Simulation summary

Q: What does GGA-PBE give for Br9Cr2Cs3 (R3m, #160)?
A: The largest atomic moment is 2.74 μB, the magnetisation is 0.00 T and the lead of parallel spins over the best other order is -2 meV per magnetic atom.

Task: estimate the r²SCAN result for Gd2Na2O10Ti3 (I4/mmm, #139).
Answer: density 5.40 g/cm³ and cohesive energy 6.31 eV/atom

Q: What does PBEsol+DMFT at 600 K with a fixed double counting, paramagnetic give for LuNi4Sn (F-43m) (double counting: fixed, kelvin: 600)?
A: The paramagnet's gap by DMFT is 0.0 eV, the mass enhancement by DMFT is 1.4, the electronic heat capacity coefficient γ by DMFT, per formula unit is 14.0 mJ/(mol K²), the paramagnet's largest lasting local moment along one axis by DMFT is 0.1 μB and the largest instantaneous local moment along one axis by DMFT is 1.01 μB.

Q: What does r²SCAN+rVV10 give for TlFeS2 (I-4m2)?
A: The holes' distance to the next band at their edge is 0.36 eV, the electrons' least distance to the next band, among the states near their edge is 0.13 eV and the holes' least distance to the next band, among the states near their edge is 0.26 eV.

Q: What does r²SCAN+rVV10 give for ClF4H4K (C2, #5) (gap: G0W0, wavelength: 157, thickness: 500)?
A: The calculated Kane energy of the transition across the least direct gap is 2.93 eV.

Task: estimate the r²SCAN result for Al2GaGeNi2 (P-4m2, #115).
Answer: width of the hyperbolic range of photon energy 0.00 eV, chroma C* 12, lightness L* 67, redness a* 10, yellowness b* -6 and least plasma energy over polarisations 6.53 eV

Q: What does r²SCAN+D3(BJ) give for ordered W0.5Mo0.5SSe (Cm, #8) (remark: doubtful: it includes the strain energy of another functional's geometry)?
A: The formation energy is -0.8 eV per atom.

Q: What does r²SCAN give for MgGa2I4 (C2/m)?
A: The electronic permittivity by r2SCAN is 5.89.

Task: estimate the r²SCAN result for Co2Si2Th (I4/mmm, #139).
Answer: lead of parallel spins with both orders on one structure 7.5 meV per magnetic atom, change of the lead of parallel spins for each 1% more volume -0.97 meV per magnetic atom, excess volume of parallel spins over the opposed order -0.26 % and size of the moments with parallel spins over that in the opposed order 1.02

Q: What does PET-OMAD-S (machine-learned potential) give for CNb (P6_3/mmc, #194)?
A: The elastic constant C44 is 112.1 GPa, the Poisson's ratio (Hill average) is 0.278, the longitudinal speed of sound in a polycrystal is 7.785 km/s, the transverse speed of sound in a polycrystal is 4.314 km/s and the elastic Debye temperature is 644.4 K.
In the lab, CNb (Fm-3m) shows a Debye temperature of 790 K (calorimetric, T³ term of the low-temperature heat capacity). In the lab, CNb (cubic, Fm-3m) shows a Poisson's ratio of 0.22 (293 K).

Q: What does r²SCAN give for Cs2F6NaSc (P4/mmm, #123)?
A: The formation energy is -3.5 eV per atom.

Q: What does r²SCAN+U give for huntite-type B4Fe3LaO12?
A: The density is 4.36 g/cm³ and the energy above competing phases is 13 meV/atom.

Q: What does r²SCAN+D4 give for ordered Hg0.75Zn0.25Br (C2/m, #12)?
A: The density is 7.02 g/cm³ and the energy above competing phases is 37 meV/atom.

Task: estimate the r²SCAN result for AgTeTl (Pnma, #62).
Answer: volume 29 Å³ per atom
In experiments on it, the volume is 27.44 Å³/atom (diffraction).

Task: estimate the r²SCAN result for Ge2Rh3V (P2_1/m, #11).
Answer: formation energy -0.5 eV per atom

Q: What does GGA-PBEsol give for AuCu2In (P3m1, #156) (remark: without LO-TO splitting)?
A: The highest zone-center phonon frequency is 225 cm⁻¹.

Task: estimate the GGA-PBE result for Ac2Rh3Zn (R-3m).
Answer: volume 21 Å³ per atom

Q: What does r²SCAN+rVV10 give for klockmannite CuSe (P6_3/mmc, #194)?
A: The width of the clear window above the lowest plasmon is 0.00 eV, the width of the hyperbolic range of photon energy is 0.27 eV, the chroma C* is 18, the lightness L* is 63, the redness a* is -12 and the yellowness b* is 13.

Q: What does r²SCAN+U give for Bi2CoHfO6 (P2_1/c, #14)?
A: The largest atomic moment is 2.64 μB, the magnetisation is 0.00 T and the lead of parallel spins over the best other order is -1 meV per magnetic atom.

Q: What does r²SCAN give for CaRhF6 (R-3)?
A: The volume is 15 Å³ per atom.

Q: What does r²SCAN give for Cs2SnBr5Cl (I4mm) (remark: doubtful)?
A: The hole mass (harmonic mean over directions) is 1.246 m_e.

Q: What does r²SCAN, for one domain at 0 K give for K2O3Pb (Cmc2_1, #36)?
A: The size of the longitudinal piezoelectric coefficient d along c is 5.3 pC/N.

Task: estimate the r²SCAN result for AuEuIn4 (Cmcm, #63).
Answer: largest atomic moment 6.87 μB, magnetisation 0.00 T, size of the spin polarisation at Fermi level 0.0 % and lead of parallel spins over the best other order -6 meV per magnetic atom

Task: estimate the r²SCAN+U+rVV10 result for Br2MoO (Immm, #71).
Answer: density 4.98 g/cm³, energy above competing phases 62 meV/atom and states at Fermi level 0.11 per eV per atom